DFT results

tetragonal HfIr₄Zn₂Sn (P4/mmm); r2SCAN; mean imaginary dielectric constant ε₂ due to interband transitions at wavelengths of 800 to 2500 nm 36
rhombohedral NaFeBi₂O₆ (R3); PET-OMat-S (machine-learned potential); Hill-averaged shear modulus GH 46.20 GPa; Young's modulus (Voigt–Reuss–Hill average) 119.8 GPa; c11 181.1 GPa; c12 87.68 GPa; c13 61.50 GPa; c33 123.3 GPa
monoclinic CdZn₂SeTe₂ (P2), +2.4% [010] uniaxial strain, lateral dimensions fixed; DD-PBE0; calculated electronic band gap 0.6 eV
monoclinic Al₂VCl₈ (C2/c); r²SCAN+U+rVV10 shifted to the HSE06 gap; n∞ 1.70; high-frequency dielectric constant 2.88; optical constant n at 589 nm 1.72; birefringence in the long-wavelength limit 0.027; birefringence Δn at 589 nm 0.030; Vd 49
tetragonal Al₂TeSe₂ (I4₁md); r²SCAN+rVV10; formation energy per atom -0.9 eV per atom
TiPdGe (P-62m); r2SCAN; dω_max/dP 3.1 cm-1/GPa; Gruneisen parameter of the highest phonon mode 1.97; smallest Gruneisen parameter of phonon modes at 50 cm-1 and above 1.7; bulk modulus B 162 GPa
tetragonal Pd₄In₃Al (P4/mmm); r2SCAN (remark: metallic, and in good metals electrons carry most of the heat); bulk-to-shear modulus ratio 3.36; vl 4.44 km s⁻¹; transverse speed of sound 2.05 km s⁻¹; average sound velocity 2.31 km s⁻¹; T_Debye 269 K; κL,min 0.73 W/(m K)
tetragonal Ca₄Mo₃O₁₀ (I4/mmm); r2SCAN; formation energy per atom -2.6 eV per atom
trigonal Au₄ZnIn₂Sn₃ (P3m1); r2SCAN; electronic DOS at the Fermi energy 0.34 per eV per atom
hexagonal WN(0001)/X₁-La₂SiO₅(100) stack; r²SCAN+rVV10; closest atomic contact across the interface 1.93 Å; interfacial dipole 3.38 eV
trigonal KLiHgF₆ (P312); LDA; lowest q = 0 optical phonon frequency ν_opt (minus sign if imaginary) 60.60 1/cm
cubic CrPt₇ (Fm3̄m); r2SCAN; shear modulus of elasticity 68.6 GPa; Young modulus 189 GPa; Poisson's ratio σ 0.37; density 19.4 g cm⁻³; bulk modulus 251 GPa; universal anisotropy factor AU 0.17
inverse perovskite Ba₃GeO (Pnma), hole carriers; r²SCAN + spin-orbit coupling (remark: The undoped crystal's own electrons and holes change the coefficient by 10 μV/K or more up to 10¹⁹ per cm³ at 600 K and up to 10²⁰ at 900 K, and the second set's often at heavier doping and lower temperature too. Those values hang on the gap, and on giving electrons and holes the same relaxation time. r2SCAN usually makes a gap too narrow. HSE06 gives these bands a gap of 0.57 eV); Seebeck coefficient (1e+18 cm⁻³ doping, 600 K) 212 μV K⁻¹; Seebeck coefficient (1e+19 cm⁻³ doping, 600 K) 451 μV K⁻¹; Seebeck coefficient (1e+20 cm⁻³ doping, 600 K) 275 μV K⁻¹; Seebeck coefficient (1e+21 cm⁻³ doping, 600 K) 108 μV K⁻¹
WMo6 (I4/mmm); r2SCAN; Vzz(W) -1.10 ×10²¹ V/m²; ηQ(W) 0.00
tetragonal IrOs₂O₆ (P4₂/mnm); r2SCAN; largest atomic magnetic moment 0.30 μ_B; magnetic polarization J 0.00 T; modulus of the electron spin polarization P(EF) 0.00 %; min(E_non-FM) − EFM -6 meV per magnetic atom
CsCrP2O7 (P21/c), at 600 K; r²SCAN+U; cubic-to-harmonic force ratio in percent at classical thermal displacements 18; percentage of the inverse lifetime of heat-carrying phonons due to four-phonon collisions 21; percent of lattice heat conduction due to interband phonon tunneling 49
AlN (Fm-3m), electrons; r²SCAN + spin-orbit coupling; peak relaxation-time-normalized power factor at 300 K 8.0 ×10¹⁰ W/(m K² s); peak relaxation-time-normalized power factor at 600 K 26 ×10¹⁰ W/(m K² s); peak relaxation-time-normalized power factor at 900 K 58 ×10¹⁰ W/(m K² s)
MgGaCrS4 (Imma); r2SCAN; √⟨u_a²⟩ of Cr at 298 K 0.080 Å; r.m.s. amplitude of vibration of chromium parallel to the b axis at 298 K 0.077 Å; u_rms of Cr along c at 298 K 0.078 Å; √⟨u_a²⟩ of S at 298 K 0.086 Å; r.m.s. amplitude of vibration of sulfur parallel to the b axis at 298 K 0.085 Å; u_rms of S along c at 298 K 0.085 Å
Ag3SF (R3); r²SCAN + spin-orbit coupling (remark: The undoped crystal's own electrons and holes change the coefficient by 10 μV/K or more up to 10¹⁸ per cm³ at 600 K and up to 10¹⁹ at 900 K, and the second set's often at heavier doping and lower temperature too. Those values, of which some even have their sign reversed, hang on the gap, and on giving electrons and holes the same relaxation time. r2SCAN usually makes a gap too narrow. HSE06 gives these bands a gap of 1.43 eV); intrinsic a-axis thermopower at 600 K -368 μV K⁻¹; intrinsic a-axis thermopower at 900 K -256 μV K⁻¹; Seebeck tensor component Scc at 600 K without doping -248 μV K⁻¹; Seebeck tensor component Scc at 900 K without doping -164 μV K⁻¹
tetragonal CuGa₂Se₄ (I4̄2m); r2SCAN; magnitude of CQ(Ga) 2.97 MHz; maximum gallium nuclear quadrupole resonance (NQR) frequency 1.49 MHz; Vzz(Se) -12.3 ×10²¹ V/m²; ηQ(Se) 0.90
orthorhombic Cs₂CuO₂ (Immm); r²SCAN+U; shear modulus of elasticity 7 GPa; Young modulus 20 GPa
tetragonal KRbNaHoF₆ (P4/nmm); B3LYP; maximum spin magnetic moment on a single atom 3.916 μ_B
monoclinic Y₇Fe₄C₉ (C2/m); r2SCAN; largest sphere-integrated spin magnetic moment 1.72 μ_B
cubic LiRuPdSi (F4̄3m); r2SCAN; color coordinate L* 77; a* -2; CIELAB b* 5; colour coordinate C* (CIELAB) 6
monoclinic Cr(NH₃)₂F₃ (C2/m); r²SCAN+U+rVV10; largest sphere-integrated spin magnetic moment 2.38 μ_B
Ni3Sn4 (C2/m), (001) surface, no spin; r2SCAN; surface formation energy 1.0 J/m^2
BiSeBr (P63mc), +2.25% biaxial strain in the (0001) plane; vdW-DF3-opt1 (remark: without LO-TO splitting); highest optical phonon frequency at Γ 178 1/cm; vs measured: BiSeBr (Pnma): highest zone-centre phonon = 180 cm⁻¹ (film, Raman)
tetragonal CuGaAlO₄ (P4₁22); r2SCAN; conduction-band effective mass 16.00 m_0
monoclinic Rb₂UBr₄Cl₂ (C2/m); r²SCAN+U; density-of-states mass of conduction electrons 9.7 m_0; electron effective density of states (Nc) at 300 K 7.6e+20 cm^-3; splitting between the lowest CB and the next like-spin CB 0.00 eV; separation between the spin-up and spin-down conduction band minima 0.93 eV; effective mass of holes 5.9 m_0; valence band DOS mass 3.0 m_0
Zr4NbC5 (R-3m); mBEEF; D(E) averaged from about 0.4 eV below to about 0.4 eV above EF 0.213 states/eV per atom
In2VO5 (Cmcm), (010) surface, 10.7 Å film; r2SCAN; magnetic moment 0.1 μB per atom
Mg2HfTiN4 (P2/m), holes; r²SCAN + spin-orbit coupling (remark: The undoped crystal's own electrons and holes change the coefficient by 10 μV/K or more up to 10¹⁸ per cm³ at 900 K, and the second set's often at heavier doping and lower temperature too. Those values hang on the gap, and on giving electrons and holes the same relaxation time. r2SCAN usually makes a gap too narrow. HSE06 gives these bands a gap of 1.54 eV); Seebeck coefficient (1e+18 cm⁻³ doping, 300 K) 474 μV K⁻¹; Seebeck coefficient (1e+19 cm⁻³ doping, 300 K) 284 μV K⁻¹; Seebeck coefficient (1e+20 cm⁻³ doping, 300 K) 137 μV K⁻¹; Seebeck coefficient (1e+21 cm⁻³ doping, 300 K) 70 μV K⁻¹